Calculations on Na3Mn2SbO6 (C2/m, monoclinic) with the RPA on formation and cohesion (on r2SCAN's orbitals) yield a RPA cohesive energy of 4.07 eV per atom. With the RPA on formation and cohesion (on r2SCAN's orbitals), we obtain for HfNb5C6 (C2/m) a RPA cohesive energy of 7.72 eV per atom and a formation energy in the random phase approximation of -0.74 eV per atom. Calculations on LiCaN (Pnma, orthorhombic) with the RPA on formation and cohesion (on r2SCAN's orbitals) yield a RPA cohesive energy of 3.30 eV per atom and a formation energy in the random phase approximation of -0.71 eV per atom. Measurements on it find a formation enthalpy of -217 kJ/mol, or -0.749 eV/atom (powder, high-temperature oxide melt drop solution calorimetry). With the RPA on formation and cohesion (on r2SCAN's orbitals), we obtain for ordered Ba0.75Sr0.25I2 (I4/mmm, tetragonal) a RPA cohesive energy of 3.41 eV per atom and a formation energy in the random phase approximation of -2.05 eV per atom. Calculations on Sc2TiO5 (Cmcm, orthorhombic) with the RPA on formation and cohesion (on r2SCAN's orbitals) yield a RPA cohesive energy of 6.70 eV per atom. Calculations on Mg6SiO8 (Fm-3m, cubic) with the RPA on formation and cohesion (on r2SCAN's orbitals) yield a RPA cohesive energy of 5.22 eV per atom and a formation energy in the random phase approximation of -3.06 eV per atom.